Computed values

compound	space group	system	method	volume [Å³/atom]	measured
Zn6S5O	Pm	-	DFT (PBEsol)	17.8	-
triclinic Na<sub>2</sub>AuTeI<sub>6</sub>	P1	-	r2SCAN+rVV10	38.1	-
tetragonal KNaLaTaO<sub>5</sub>	P4/nmm	-	DFT (r2SCAN)	15.5	-
Ta2Mo4C3	C2/m	-0.8% biaxial strain in the (001) plane	DFT (PBEsol)	12.6	-
rhombohedral In<sub>6</sub>AlAs<sub>7</sub>	R3m	-	DFT (r2SCAN)	27.7	-
cubic Mg<sub>3</sub>CdS<sub>4</sub>	P-43m	-	hybrid DFT (HSE06)	23.3	-
Sr2CoWO6	Fm-3m	+0.8% biaxial strain in the (001) plane	PET-OMat-S (machine-learned potential)	13.1	unstrained Sr2CoWO6 (P21/c): volume = 12.39 Å³/atom (diffraction)
monoclinic LaC<sub>2</sub>BrO<sub>6</sub>	C2/c	-	DFT (r2SCAN)	14.7	-
orthorhombic Mg<sub>3</sub>ZnSe<sub>4</sub>	Amm2	-	DFT (PBEsol)	26.3	-
cubic LiCaCoH<sub>6</sub>	F-43m	-	vdW-DF-C09	8.3	-
cubic Cs<sub>2</sub>SiH<sub>6</sub>	Fm-3m	+1% uniaxial strain along [001]	DFT-LDA	15.4	-
monoclinic Ba<sub>4</sub>CoNi<sub>3</sub>Ga<sub>8</sub>	Cm	-	r2SCAN+rVV10	21.5	-
Ta2Au	Fmmm	-	hybrid DFT (HSE06)	17.6	-
cubic LuNi<sub>4</sub>Ag	F-43m	-	DFT (r2SCAN)	13.4	-
YMnRhSi2	I-4m2	-	DFT (r2SCAN)	16.4	-
rhombohedral AgF<sub>2</sub>H	R-3m	at 8 GPa	DFT (PBEsol)	10.2	-